Calculated properties

1. Ni2TeO6 (P42/mnm, No. 136): r2SCAN largest site-resolved magnetic moment 0.96 μB, saturation magnetic polarisation Js 0.00 T, energetic preference for ferromagnetism over the lowest-lying alternative ordering -10 meV per magnetic atom
2. Sr2CoRuO6 (C2/m, No. 12): r2SCAN+U largest site-resolved magnetic moment 2.90 μB, saturation magnetic polarisation Js 0.09 T, energetic preference for ferromagnetism over the lowest-lying alternative ordering -50 meV per magnetic atom
3. Ca2MnSbO6 (P21/c, No. 14): PBE largest site-resolved magnetic moment 3.09 μB, saturation magnetic polarisation Js 0.00 T, absolute spin polarisation at the Fermi level 0.0 %, energetic preference for ferromagnetism over the lowest-lying alternative ordering -14.3 meV per magnetic atom
4. LuMgCo2B8 (Amm2, No. 38): r2SCAN (remark: the magnetic order is undecided) largest site-resolved magnetic moment 0.36 μB, saturation magnetic polarisation Js 0.09 T, absolute spin polarisation at the Fermi level 16 %, energetic preference for ferromagnetism over the lowest-lying alternative ordering 0.0 meV per magnetic atom
5. MnBr3 (P31, No. 144): r2SCAN+rVV10 largest site-resolved magnetic moment 3.79 μB, saturation magnetic polarisation Js 0.44 T, energetic preference for ferromagnetism over the lowest-lying alternative ordering 24 meV per magnetic atom
6. Na3Ni4O8 (P1, No. 1): PBE+U (remark: the magnetic order is undecided) largest site-resolved magnetic moment 1.39 μB, saturation magnetic polarisation Js 0.21 T, absolute spin polarisation at the Fermi level 100 %, energetic preference for ferromagnetism over the lowest-lying alternative ordering 2 meV per magnetic atom
7. Rb2CuFeF6 (I4/mmm, No. 139): r2SCAN+U largest site-resolved magnetic moment 3.97 μB, saturation magnetic polarisation Js 0.00 T
8. NaMn3O6 (P1, No. 1): r2SCAN largest site-resolved magnetic moment 3.99 μB, energetic preference for ferromagnetism over the lowest-lying alternative ordering -18 meV per magnetic atom
9. Cs2FeNiH6 (Fm-3m, No. 225): r2SCAN+rVV10 largest site-resolved magnetic moment 3.32 μB, saturation magnetic polarisation Js 0.00 T, absolute spin polarisation at the Fermi level 0.0 %, energetic preference for ferromagnetism over the lowest-lying alternative ordering -21 meV per magnetic atom
10. LiCo2SnO6 (C2/m, No. 12): PBE largest site-resolved magnetic moment 0.40 μB, saturation magnetic polarisation Js 0.10 T, absolute spin polarisation at the Fermi level 100 %, energetic preference for ferromagnetism over the lowest-lying alternative ordering 1 meV per magnetic atom
11. LiCo2Sn (Fm-3m): r2SCAN largest site-resolved magnetic moment 1.50 μB, saturation magnetic polarisation Js 0.00 T, absolute spin polarisation at the Fermi level 0.0 %, energetic preference for ferromagnetism over the lowest-lying alternative ordering -114 meV per magnetic atom
12. YCoAl (Cmcm, No. 63): r2SCAN largest site-resolved magnetic moment 1.61 μB, saturation magnetic polarisation Js 0.00 T, absolute spin polarisation at the Fermi level 0.0 %, energetic preference for ferromagnetism over the lowest-lying alternative ordering -26 meV per magnetic atom
13. K2BaFe6O11 (P4bm): r2SCAN largest site-resolved magnetic moment 3.54 μB
14. BaTcP (P4/nmm, No. 129): r2SCAN largest site-resolved magnetic moment 0.20 μB, saturation magnetic polarisation Js 0.07 T, absolute spin polarisation at the Fermi level 11 %, energetic preference for ferromagnetism over the lowest-lying alternative ordering 5 meV per magnetic atom
15. CoV2O6 (C2, No. 5): r2SCAN+U largest site-resolved magnetic moment 2.48 μB, saturation magnetic polarisation Js 0.00 T, energetic preference for ferromagnetism over the lowest-lying alternative ordering -3 meV per magnetic atom; vs experiment: CoV2O6 (C2/m): ordered moment 4.77 μB (for Co, including a large orbital part, at 4 K, by neutron diffraction, on a powder); CoV2O6 (P-1): saturation moment per atom 0.3222 μB (powder, in a saturating field, 2 K, magnetisation isotherm)
16. Ti4(CN2)N4 (Immm, No. 71): r2SCAN (remark: the magnetic order is undecided) largest site-resolved magnetic moment 0.17 μB, saturation magnetic polarisation Js 0.05 T, absolute spin polarisation at the Fermi level 4 %, energetic preference for ferromagnetism over the lowest-lying alternative ordering 1 meV per magnetic atom
17. NaRuO2 (C2/m, No. 12): r2SCAN largest site-resolved magnetic moment 0.65 μB, absolute spin polarisation at the Fermi level 100 %
18. RaGa2H (P3m1, No. 156): r2SCAN+rVV10 largest site-resolved magnetic moment 0.16 μB, saturation magnetic polarisation Js 0.00 T, absolute spin polarisation at the Fermi level 0.0 %, energetic preference for ferromagnetism over the lowest-lying alternative ordering -23 meV per magnetic atom
19. (NH4)2MnCl6 (I4/m, No. 87): r2SCAN+rVV10 largest site-resolved magnetic moment 2.89 μB, saturation magnetic polarisation Js 0.00 T, energetic preference for ferromagnetism over the lowest-lying alternative ordering -4 meV per magnetic atom
20. CrSbO4 (I41md, No. 109): r2SCAN+U+rVV10 largest site-resolved magnetic moment 2.40 μB, saturation magnetic polarisation Js 0.00 T, energetic preference for ferromagnetism over the lowest-lying alternative ordering -9 meV per magnetic atom
21. wolframite-type MnWO4: PBE largest site-resolved magnetic moment 3.96 μB, saturation magnetic polarisation Js 0.00 T, energetic preference for ferromagnetism over the lowest-lying alternative ordering -37 meV per magnetic atom; vs experiment: ordered moment 4.6 μB (for Mn, at a low temperature, by neutron powder diffraction, on a polycrystal)
22. K2Hg2MnS4 (C2/c, No. 15): r2SCAN largest site-resolved magnetic moment 4.04 μB, saturation magnetic polarisation Js 0.00 T, energetic preference for ferromagnetism over the lowest-lying alternative ordering -185 meV per magnetic atom
23. ScFeSb (F-43m, No. 216): r2SCAN (remark: the magnetic order is undecided) largest site-resolved magnetic moment 2.13 μB, saturation magnetic polarisation Js 0.00 T, absolute spin polarisation at the Fermi level 0.0 %, energetic preference for ferromagnetism over the lowest-lying alternative ordering 0.0 meV per magnetic atom
24. KCoF3 (I4/mcm, No. 140): r2SCAN largest site-resolved magnetic moment 2.54 μB, saturation magnetic polarisation Js 0.00 T, energetic preference for ferromagnetism over the lowest-lying alternative ordering -79 meV per magnetic atom; vs experiment: KCoF3 (perovskite, Pm-3m): ordered moment 3.3 μB (for Co)
25. RbCrH4 (C2/m, No. 12): r2SCAN+rVV10 largest site-resolved magnetic moment 2.06 μB, saturation magnetic polarisation Js 0.00 T, energetic preference for ferromagnetism over the lowest-lying alternative ordering -227.5 meV per magnetic atom
26. CuCo2ScO6 (R3, No. 146): r2SCAN+rVV10 largest site-resolved magnetic moment 0.75 μB, saturation magnetic polarisation Js 0.25 T, energetic preference for ferromagnetism over the lowest-lying alternative ordering 56 meV per magnetic atom
27. Li2Cu2O3 (Immm, No. 71): HSE06 largest site-resolved magnetic moment 0.70 μB, saturation magnetic polarisation Js 0.00 T, energetic preference for ferromagnetism over the lowest-lying alternative ordering -73 meV per magnetic atom
28. guyanaite (CrO(OH)) (Pmn21, No. 31): r2SCAN+rVV10 largest site-resolved magnetic moment 2.37 μB, saturation magnetic polarisation Js 0.00 T, energetic preference for ferromagnetism over the lowest-lying alternative ordering -14.1 meV per magnetic atom
29. LiNiCoF5 (C2/c, No. 15): r2SCAN+U largest site-resolved magnetic moment 2.62 μB, saturation magnetic polarisation Js 0.00 T, energetic preference for ferromagnetism over the lowest-lying alternative ordering -4 meV per magnetic atom
30. Pd2P2O7 (P-31m): r2SCAN largest site-resolved magnetic moment 1.34 μB, saturation magnetic polarisation Js 0.00 T, energetic preference for ferromagnetism over the lowest-lying alternative ordering -45 meV per magnetic atom
31. CaMn2O4 (Cmcm, No. 63): r2SCAN+rVV10 largest site-resolved magnetic moment 3.16 μB, saturation magnetic polarisation Js 0.00 T, energetic preference for ferromagnetism over the lowest-lying alternative ordering -30 meV per magnetic atom; vs experiment: CaMn2O4 (orthorhombic, Pbcm): ordered moment 3.6 μB (for Mn, 4.2 K)
32. K8Sb3 (P-3m1, No. 164): r2SCAN largest site-resolved magnetic moment 0.19 μB, saturation magnetic polarisation Js 0.03 T, absolute spin polarisation at the Fermi level 98 %, energetic preference for ferromagnetism over the lowest-lying alternative ordering 4 meV per magnetic atom